{"compound": "Ca2Mg3Al", "space_group": "R-3m", "method": "PET-OMAD-S (machine-learned potential)", "remark": "without LO-TO splitting", "highest phonon wavenumber at q = 0 (without LO–TO splitting) [cm⁻¹]": 302}
{"compound": "CaSr2Te3", "space_group": "Immm", "method": "r²SCAN+rVV10", "rms atomic displacement of strontium per Cartesian direction at 0 K [angstrom]": 0.045, "rms atomic displacement of calcium per Cartesian direction at 0 K [angstrom]": 0.057, "rms atomic displacement of tellurium per Cartesian direction at 0 K [angstrom]": 0.041}
{"compound": "MgCu2I4", "space_group": "Cmmm", "method": "PBEsol", "calculated E_gap [eV]": 0.0}
{"compound": "Ge2Sb2Te5 (0001) (P-3m1)/MoSe2 (0001) (P6_3/mmc)", "method": "r²SCAN+rVV10", "work of separation [J m⁻²]": 0.27, "shortest interatomic distance across the interface [angstrom]": 3.64, "interface dipole barrier [eV]": -0.04}
{"compound": "TeO2", "space_group": "C2/c", "method": "r²SCAN+rVV10", "Vzz(Te) [×10²¹ V/m²]": -50.3, "EFG asymmetry (Te)": 0.40, "Vzz(O) [×10²¹ V/m²]": 10.5, "EFG asymmetry (O)": 0.74, "O quadrupolar coupling constant CQ (absolute value) [MHz]": 6.50, "highest NQR transition frequency for O [MHz]": 1.80}
{"compound": "In5PtRh4", "space_group": "P4/mmm", "method": "r2SCAN", "average QTAIM atomic volume of Rh [Å³]": 18.0, "average QTAIM atomic volume of Pt [Å³]": 20.6, "average QTAIM atomic volume of In [Å³]": 14.9}
{"compound": "Rb2SiH6", "space_group": "Fm-3m", "method": "HSE06", "calculated E_gap [eV]": 3.1}
{"compound": "NaPuBr4", "space_group": "C2/m", "method": "r²SCAN+rVV10", "enthalpy of formation [eV per atom]": -1.8}
{"compound": "ε-iron monosilicide", "system": "(110) biaxial strain, ε∥ = -4.5%, ε⊥ = 0", "method": "r2SCAN", "calculated E_gap [eV]": 0.2, "expt.": "unstrained FeSi (P213): band gap 0.06 eV (electrical transport)"}
{"compound": "VK3O3S", "space_group": "P2_1/m", "method": "r2SCAN", "shear modulus [GPa]": 15.3, "Young modulus [GPa]": 38.1, "Poisson's ratio": 0.24, "crystallographic density Dx [g cm⁻³]": 2.49, "bulk modulus under hydrostatic loading [GPa]": 22.0, "A^U": 0.83}
{"compound": "C15 Laves phase V2Ta", "system": "(111) biaxial strain, ε∥ = +1.6%, ε⊥ = 0", "method": "r²SCAN+D3(BJ)-ATM", "density of states N(E) averaged over approximately EF ± 0.2 eV [states/eV per atom]": 1.604, "E(ε) − E(0) [meV/atom]": 10.11, "half-trace of the in-plane stress tensor (compression negative) [GPa]": 6.607}
{"compound": "Ba2YTaO6", "space_group": "Fm-3m", "method": "B3LYP", "lattice parameter a [angstrom]": 8.523, "expt.": "a = 8.42 Å (laboratory powder X-ray diffraction)"}
{"compound": "AlAg3Ca2Ge4", "space_group": "P-4m2", "method": "r2SCAN", "Drude plasma energy ħΩ_p [eV]": 4.63, "root mean square (RMS) electron velocity on the Fermi surface [×10⁵ m/s]": 8.32, "electrical resistivity times electron MFP [×10⁻¹⁶ Ω m²]": 20.5, "lowest plasma frequency ωp [eV]": 1.50, "plasma frequency along the direction where it is highest [eV]": 5.57, "ρλ product along the best axis [×10⁻¹⁶ Ω m²]": 14.4}
{"compound": "AlIn2As3", "space_group": "I-4m2", "method": "r²SCAN + spin-orbit coupling", "remark": "The undoped crystal's own electrons and holes change the coefficient by 10 μV/K or more up to 10¹⁸ per cm³ at 900 K, and the second set's often at heavier doping and lower temperature too. Those values hang on the gap, and on giving electrons and holes the same relaxation time. r2SCAN usually makes a gap too narrow. HSE06 gives these bands a gap of 1.03 eV", "intrinsic Seebeck coefficient at 600 K with DOS scattering [μV K⁻¹]": -634, "intrinsic Seebeck coefficient at 900 K with DOS scattering [μV K⁻¹]": -413}
{"compound": "Ti3Zn2N", "space_group": "P4132", "system": "(110) surface", "method": "r²SCAN+rVV10", "work function [eV]": 4.0}
{"compound": "TlRb2CsCl6", "space_group": "R-3", "method": "r²SCAN+rVV10", "average electron effective mass [mₑ]": 1.40}
{"compound": "Ba6Te3SeS2", "space_group": "C2/m", "system": "La_Ba, Wyckoff site 4i, x = 0.24, y = 0, z = 0.73", "method": "HSE06", "trap level Et − Ev (+1/0) [eV]": 2.31, "trap depth Ec − Et (+1/0) [eV]": 0.04}
{"compound": "chalcopyrite copper aluminum diselenide", "space_group": "I-42d", "method": "HSE06", "calculated direct band gap [eV]": 2.28, "crystallographic density Dx [g cm⁻³]": 4.70, "energy relative to competing phases [meV/atom]": -77, "expt.": "band gap 2.67 eV (295 K), density 4.7 g/cm³ (chalcopyrite)"}
{"compound": "RhRu2HfB", "space_group": "P4/mmm", "method": "r2SCAN", "Drude plasma energy ħΩ_p [eV]": 4.00, "root mean square (RMS) electron velocity on the Fermi surface [×10⁵ m/s]": 5.08, "electrical resistivity times electron MFP [×10⁻¹⁶ Ω m²]": 16.2, "lowest plasma frequency ωp [eV]": 3.34, "plasma frequency along the direction where it is highest [eV]": 4.30, "ρλ product along the best axis [×10⁻¹⁶ Ω m²]": 14.4}
{"compound": "In6MnCl8", "space_group": "R-3", "method": "r²SCAN+U+rVV10", "average electron effective mass [mₑ]": 1.60}
{"compound": "AuLaSrTe2Se", "space_group": "Cmcm", "method": "r²SCAN + spin-orbit coupling", "spin-splitting energy ΔE (VB) [meV]": 0.00, "coefficient α of the SOC-induced valence-band spin splitting [eV Å]": 0.00, "spin splitting of the conduction band [meV]": 0.00, "conduction-band spin-splitting coefficient α [eV Å]": 0.00}
{"compound": "V8Al", "space_group": "I4/mmm", "method": "r2SCAN", "shear modulus [GPa]": 54.0, "Young modulus [GPa]": 144, "Poisson's ratio": 0.33, "crystallographic density Dx [g cm⁻³]": 5.84, "bulk modulus under hydrostatic loading [GPa]": 140, "A^U": 0.10}
{"compound": "Mo4PuNa4O16", "space_group": "I4_1/a", "method": "r2SCAN", "magnetization M [μB/atom]": 0.0}
{"compound": "molybdenum disulphide", "space_group": "R-3m", "method": "PBEsol+DMFT", "largest persistent d-electron local moment in the paramagnet [μ_B]": 0.131, "max. d-shell μ_inst [μ_B]": 1.765, "quasiparticle mass enhancement 1/Z": 1.083}